Q: What does LDA give for D022 VAl3 (I4/mmm)?
A: The formation energy is -0.29 eV/atom.
Experimentally, it has a formation enthalpy of -111 kJ/mol (at 298 K, by calorimetry).

Task: estimate the r2SCAN result for zinc blende lithium bromide.
Answer: density 2.910 g/cm³, mean distance to the nearest neighbour 2.525 Å, lattice constant a 5.831 Å and mean distance from the Li site to its 4 nearest neighbours 2.525 Å
Experimentally, LiBr (rock-salt, Fm-3m) has a density of 3.46 g/cm³.